Simulation summary

Q: What does DFT-HSE06 give for Ta4Ru (I4/m)?
A: The DOS within ~0.2 eV of EF is 0.483 states/eV per atom, the VRH shear modulus G is 87.96 GPa, the VRH Young's modulus is 234.6 GPa, the elastic constant C11 is 327.7 GPa, the elastic constant C12 is 173.9 GPa and the elastic constant C13 is 189.2 GPa.

Q: What does DFT-r2SCAN give for LaPrS2Cl2 (P4mm) ((1,1) superlattice) (remark: doubtful: the cell isn't fully relaxed)?
A: The calculated E_gap is 0.00 eV.

Task: estimate the r²SCAN+rVV10 result for pyrite-type CdSe2 (Pa-3).
Answer: enthalpy of formation -0.47 eV atom⁻¹

Task: estimate the DFT-r2SCAN result for Ca2LaRhO6 (P2_1/c).
Answer: magnitude of the La quadrupole coupling constant 74.1 MHz, highest La NQR frequency 15.3 MHz, rhodium electric field gradient (Vzz) 14.6 ×10²¹ V/m² and Rh quadrupolar asymmetry parameter ηQ 0.13

Q: What does DFT-r2SCAN give for Sm2SiO4Te (Pbcm)?
A: The rms vibrational amplitude of samarium along a single axis at T = 298 K is 0.076 Å, the rms vibrational amplitude of silicon along a single axis at T = 298 K is 0.063 Å, the rms vibrational amplitude of oxygen along a single axis at T = 298 K is 0.079 Å and the rms vibrational amplitude of tellurium along a single axis at T = 298 K is 0.084 Å.

Task: estimate the DFT-HSE06 result for Zn2MnTeO6 (C2/c).
Answer: calculated smallest direct band-gap energy Eg,dir 2.02 eV and calculated fundamental gap including spin–orbit effects 1.88 eV

Q: What does DFT-HSE06 give for Ba2FeO3 (Immm) (remark: doubtful)?
A: The calculated E_gap is 1.20 eV.

Q: What does r²SCAN with spin–orbit coupling give for Ba4ZrSe6 (R-3c)?
A: The SOC-induced valence-band spin splitting is 0.00 meV, the spin-splitting coefficient αVB is 0.00 eV Å, the conduction-band spin splitting is 0.00 meV and the CB spin-splitting coefficient α is 0.00 eV Å.

Task: estimate the DFT-r2SCAN result for NbV2W (P4/mmm).
Answer: V-projected spin moment magnitude from a calculation with spin-orbit coupling 0.47 Bohr magnetons

Q: What does DFT-r2SCAN give for Tm2OS2 (P2_1/c)?
A: The average phonon frequency of the Tm atoms is 120 1/cm, the average phonon frequency of the O atoms is 435 1/cm and the average phonon frequency of the S atoms is 243 1/cm.

Task: estimate the DFT-r2SCAN result for calcite-type AlBO3 (R-3c).
Answer: rms displacement of B along one axis at 0 K 4.8 pm, rms displacement of B along one axis at 300 K 5.8 pm, rms displacement of O along one axis at 0 K 4.7 pm, rms displacement of O along one axis at 300 K 5.8 pm, rms displacement of Al along one axis at 0 K 4.2 pm and rms displacement of Al along one axis at 300 K 5.4 pm

Task: estimate the DFT-r2SCAN result for BaMgCu2 (P6_3/mmc).
Answer: density of states at the Fermi level 0.57 per eV per atom

Q: What does DFT-r2SCAN give for Cu3ScS3 (R-3)?
A: The F_vib including zero-point energy at 50 K is 34 meV atom⁻¹, the F_vib including zero-point energy at 100 K is 30 meV atom⁻¹, the F_vib including zero-point energy at 200 K is 12 meV atom⁻¹, the F_vib including zero-point energy at 298 K is -17 meV atom⁻¹, the F_vib including zero-point energy at 600 K is -148 meV atom⁻¹ and the F_vib including zero-point energy at 1000 K is -381 meV atom⁻¹.

Q: What does DFT-r2SCAN give for Sc3Zr2In3 (Immm)?
A: The volume is 22.6 Å³ per atom.

Task: estimate the r²SCAN+rVV10 result for La3BiS2 (P-3m1).
Answer: magnitude of the S quadrupole coupling constant 1.06 MHz and highest S NQR frequency 0.531 MHz

Task: estimate the r²SCAN with spin–orbit coupling result for hole carriers in Sr2InGaO5 (Cmc2_1).
Answer: 300 K Seebeck coefficient when doped to 1e+18 carriers per cubic centimeter 729 μV K⁻¹, 300 K Seebeck coefficient when doped to 1e+19 carriers per cubic centimeter 530 μV K⁻¹, 300 K Seebeck coefficient when doped to 1e+20 carriers per cubic centimeter 332 μV K⁻¹ and 300 K Seebeck coefficient when doped to 1e+21 carriers per cubic centimeter 137 μV K⁻¹

Q: What does DFT-r2SCAN give for Sc3VO (P4/mmm)?
A: The rigidity modulus is 58.2 GPa, the Young's modulus E is 145 GPa, the Poisson ratio (ν) is 0.25, the D_calc is 3.81 g/cc, the B is 94.2 GPa and the elastic anisotropy (universal index) is 0.27.

Task: estimate the r²SCAN+U result for MnCrSnO6 (P4_2nm).
Answer: volume 10.2 Å³ per atom

In experiments on ZnWO4 (P2/c), the thermal conductivity is 4.76 W/(m K) (along a, 300 K, steady-state longitudinal heat flow).
Task: estimate the r²SCAN+rVV10 result for ZnWO4 (C2/c) (evaluated at temperature T = 300 K).
Answer: κ_lat 6.0 W m-1 K-1, monoisotopic lattice thermal conductivity 6.0 W m-1 K-1, lattice thermal conductivity at a grain size of 100 nm 4.2 W m-1 K-1, phonon thermal diffusivity Dph 2.3 mm²/s, constant-volume volumetric heat capacity ρc_v 2.60 MJ/(m³ K) and heat-capacity-weighted anharmonic linewidth (% of frequency) 2.5

Q: What does r²SCAN+rVV10 give for Sr3Cu2Sb4 (C2/m)?
A: The strontium 4d density of states at the Fermi energy per eV per strontium atom is 0.010, the copper 3d density of states at the Fermi energy per eV per copper atom is 0.002, the antimony 5s density of states at the Fermi energy per eV per antimony atom is 0.002 and the antimony 5p density of states at the Fermi energy per eV per antimony atom is 0.011.

Task: estimate the r²SCAN+rVV10 with HSE06 band edges result for a Te interstitial (Te(i)) in TlBiTe2 (R-3m) (Δμ at the growth limit of lowest defect ΔHf).
Answer: formation energy E_f of the defect with charge -2 for a Fermi level at the top of the valence band 3.37 eV

Q: What does DFT-r2SCAN give for Rb2KAg3Sb2 (R-3m) ((10-10) in-plane biaxial strain of +2%) (remark: doubtful)?
A: The orientationally averaged effective hole mass (harmonic average) is 0.725 m_e.

Q: What does r²SCAN+U give for V2OF4 (C2/c)?
A: The elastic stiffness constant C44 is 80.8 GPa, the elastic stiffness constant C55 is 36.8 GPa, the elastic stiffness constant C66 is 39.5 GPa, the elastic stiffness constant C15 is 6.4 GPa, the elastic stiffness constant C25 is -14.2 GPa and the elastic stiffness constant C35 is -14.4 GPa.

Task: estimate the r²SCAN+rVV10 result for K3ScSb2 (Ibam).
Answer: energy above the hull (EAH) 0.0 meV atom⁻¹, E_coh per atom 2.87 eV atom⁻¹, D_calc 2.87 g/cc and ΔHf (incl. SOC) -0.771 eV atom⁻¹

Q: What does DFT-r2SCAN give for NbNiP8 (P-31c)?
A: The magnetic moment per atom is 0.06 μB/atom.

Task: estimate the DFT-PBEsol result for NaAgLiSb (P63mc) (-1% biaxial strain in the (0001) plane).
Answer: volume 21.0 Å³ per atom

Q: What does r²SCAN with HSE06 band edges give for a S-for-O substitution (S(O)) in MoO3 (Pna2_1) (site at 0.2 0.29 0.46, multiplicity 4, Wyckoff letter a) (remark: further charges may be stable)?
A: The zero-phonon line for hole capture in charge state +1 is 2.34 eV, the Franck-Condon shift dFC for capture of a hole by a center of charge +1 is 0.52 eV, the average phonon energy ⟨ħω⟩ for hole trapping at a defect of charge +1 is 47 meV, the lower bound to the Huang-Rhys S factor for hole capture at a centre in charge state +1 is 11.2, the classical nonradiative hole-trapping barrier (defect charge +1 before capture) is 1.59 eV and the emission maximum assuming radiative hole capture by a center of charge +1 is 1.82 eV.

Task: estimate the HSEsol+SOC result for the (10-10) surface plane of YSc2S3 (P-3m1) (6.4 Å thick film).
Answer: work function φ 3.79 eV

Q: What does DFT-r2SCAN give for Ba11(CN2)2N6 (P4_2/mnm)?
A: The effective mass of holes in the a–b plane is 30 m_e and the hole mass parallel to the c-axis is 1.4 m_e.

Task: estimate the SevenNet-0 (machine-learned potential) result for V2MoPb (Ama2) (remark: without LO-TO splitting).
Answer: highest optical phonon frequency at Γ 208 1/cm

Task: estimate the DFT-r2SCAN result for Sr2Ca2Zn3Si5 (P-6m2).
Answer: volume 22.2 Å³ per atom

Task: estimate the DD-r²SCANH result for BaBe2NiB2O6F2 (P-3).
Answer: magnetic moment per atom 0.14 μB/atom